Simulation summary

2H delafossite copper(I) gallium oxide by PBEsol -> B0 170 GPa [measured: CuGaO2 (delafossite, R-3m): bulk modulus 202 GPa (powder)]
SnGeSSe [R3m], -1.5% biaxial strain in the (0001) plane by PBEsol -> B0 50 GPa
zinc-blende AlP [F-43m], +2.4% shear strain between [110] and [001] by PBEsol -> B0 87 GPa [measured: unstrained AlP (F-43m): bulk modulus 95 GPa]
Ta8Ir [#148] by r2SCAN -> B0 223 GPa
disodium selenate (Na2SeO4) [#70] by PBE -> B0 36 GPa
B3 zinc monoxide, uniaxial [001] strain of -1% by PBEsol -> B0 148 GPa [measured: unstrained ZnO (zincite, P63mc): bulk modulus 139.4 GPa (polycrystal, 298 K, adiabatic, 99% dense, ultrasonic interferometry)]
cubic perovskite EuPdH3 by PBE -> B0 89 GPa
BaLa2HfO6 [#14] by SevenNet-l3i5+D3(BJ) (machine-learned potential) -> B0 108 GPa
scandium monoarsenide (ScAs) [#225], fixed YAs cell by SevenNet-0 (machine-learned potential) -> B0 30 GPa
ThTaN3 [Pnma] by r2SCAN -> B0 257 GPa
ZrNbC2 [#123] by PET-OMAD-S (machine-learned potential) -> B0 248 GPa
TaCoNiAl [#99] by SevenNet-0 (machine-learned potential) -> B0 181 GPa
CsBi2 [#227] by PBEsol -> B0 33 GPa
antiperovskite Ca3PbO by PBEsol -> B0 57 GPa
Li2HfMoO4 [#119] by r2SCAN -> B0 163 GPa
body-centered cubic columbium by PBEsol -> B0 185 GPa [measured: bulk modulus 170.2 GPa (300 K)]
CoNiSiP [#129] by r2SCAN -> B0 195 GPa
BaAgBi [#194] by PET-OMAD-S (machine-learned potential) -> B0 36 GPa
LaAgSb2 [P4/nmm] by PBEsol -> B0 71 GPa [measured: bulk modulus 67.5 GPa (tetragonal ZrCuSiAs-type, powder, 300 K, synchrotron XRD under pressure)]
TlBiS2 [R-3m], at 6 GPa by PBEsol -> B0 73 GPa [measured: TlBiS2 (R-3m) at ambient pressure: bulk modulus 37.6 GPa]
Zn3MnS4 [#156] by r2SCAN -> B0 73 GPa
Th2Sb [#139] by r2SCAN -> B0 83 GPa
YbAgSb [#186] by r2SCAN -> B0 61 GPa
CsPaOCl4 [#124], non-spin-polarized by r2SCAN -> B0 18 GPa
Ti3Co4Si4 [Immm] by PBE -> B0 186 GPa
BeHgS2 [#160], uniaxial [0001] strain of +2.4% by PBEsol -> B0 67 GPa
V2ZnC [#194] by r2SCAN -> B0 176 GPa
geikielite (magnesium titanium trioxide) [#148], 2.5 GPa by PET-OMAD-S (machine-learned potential) -> B0 180 GPa [measured: MgTiO3 (R-3): bulk modulus 161 GPa (single crystal, high-pressure single-crystal X-ray diffraction)]
TlAuTe [#198] by r2SCAN+rVV10 -> B0 40 GPa
KBa2Bi2O7 [#107] by r2SCAN -> B0 95 GPa
L12 YPd3 by PBEsol -> B0 147 GPa
Mn5H2F8 [Pbcn] by r2SCAN+U -> B0 72 GPa